According to DFT-r2SCAN, YRuZn (space group Imma) has a magnetisation of 0.11 T and a spin polarisation at Fermi level of -10 %.
According to r2SCAN+rVV10, KPuSe2 (space group R-3m) has a sizes of spin moments (with spin-orbit coupling, Pu) of 4.66 μB and a net spin moment (with spin-orbit coupling) of 4.85 μB per formula unit.
At the DFT-HSE06 level, LuScIn (space group P4/nmm) shows a density of states within about 0.2 eV of the Fermi level of 0.661 states/eV per atom.
According to DFT-HSE06, nitrogen on the oxygen site in Mg$_{5}$CdO$_{6}$ (space group No. 12) (lattice site 4i, frac. coords [0.24, 0, 0.77]) has a transition level above valence band (+1/0) of 0.75 eV, a transition level below conduction band (+1/0) of 3.81 eV, a transition level above valence band (0/-1) of 1.74 eV and a transition level below conduction band (0/-1) of 2.82 eV.
According to DFT-HSE06, Pt$_{3}$Cu (space group No. 123) has a calculated band gap of 0.00 eV.
At the DFT-r2SCAN level, MgRuSbO$_{6}$ (space group No. 102) (temperature: 300 K) shows a cubic forces at classical thermal displacements percent of harmonic of 14, a four phonon percent of heat carrying phonons scattering of 3 and a tunnelling percent of conductivity of 1.
According to GW (G0W0 from r2SCAN), caesium silver indium chloride double perovskite has a quasiparticle weight at valence top of 0.77 and a quasiparticle weight at conduction bottom of 0.82.
At the DFT-r2SCAN level, MgTe (space group Fm-3m) (+1% uniaxial strain along [001]) shows a volume of 26.4 Å³/atom. Experiment gives unstrained MgTe (P63mc) a volume of 32.42 Å³/atom (diffraction).
According to DFT-r2SCAN, the neutral rhodium vacancy in arsenopyrite-type rhodium diphosphide (in the rhodium-rich limit) (remark: ends as P on Rh's site beside a vacancy of P) has a unrelaxed formation energy of 6.09 eV and a change of net moment of 0.9 μB.
According to r2SCAN+rVV10, Ag$_{2}$NpI$_{8}$ (space group No. 12) has a cohesive energy of 2.66 eV/atom, a density of 5.33 g/cm³ and a formation energy with spin-orbit coupling of -0.564 eV/atom.
According to DFT-r2SCAN, a (2 1 0)-oriented Ba$_{2}$ZrTiO$_{6}$ surface (space group No. 225) (outermost layer half a plane of Ba$_{2}$O$_{2}$, subsurface ZrTiO$_{4}$, from the bulk band edges) has a surface ionization energy of 5.19 eV.
According to r2SCAN+rVV10 with HSE06 band edges, the cadmium vacancy in MgCdZn$_{2}$Se$_{4}$ (space group No. 121) (remark: further charges may be stable) has a transition level above valence band (-1/-2) of 1.27 eV and a transition level below conduction band (-1/-2) of 1.16 eV.
At the r2SCAN+rVV10 with HSE06 band edges level, neodymium niobate (110) grown on silicon(111), coincidence cell 2 (remark: 4f levels left out) shows a valence offset (film less substrate) of -2.60 eV and a conduction offset (film less substrate) of 1.47 eV.
According to HSE06+SOC, electrons in the conduction band of NbVO$_{5}$ (space group No. 62) has a Seebeck coefficient at 900 K (doping 1e+18 per cm³) of -667 μV/K, a Seebeck coefficient at 900 K (doping 1e+19 per cm³) of -469 μV/K, a Seebeck coefficient at 900 K (doping 1e+20 per cm³) of -277 μV/K and a Seebeck coefficient at 900 K (doping 1e+21 per cm³) of -122 μV/K.
At the r2SCAN shifted to the HSE06 gap level, barium sulphate (space group No. 141) shows a refractive index at long wavelengths of 1.67, an electronic permittivity of 2.80, a refractive index at 589 nm of 1.69, a birefringence at long wavelengths of 0.010, a birefringence at 589 nm of 0.010 and a Abbe number of 75. Experimentally, BaSO4 (baryte, Pnma) has a refractive index of 1.648 (at 589.3 nm). Experimentally, BaSO4 (barytes, Pnma) has a size of the birefringence of 0.012 (at 589 nm, gamma minus alpha).
According to r2SCAN+rVV10 shifted to the HSE06 gap, Rb$_{2}$SeBr$_{4}$ (space group No. 139) has a refractive index at 589 nm (across c) of 2.26 and a refractive index at 589 nm (along c) of 1.64.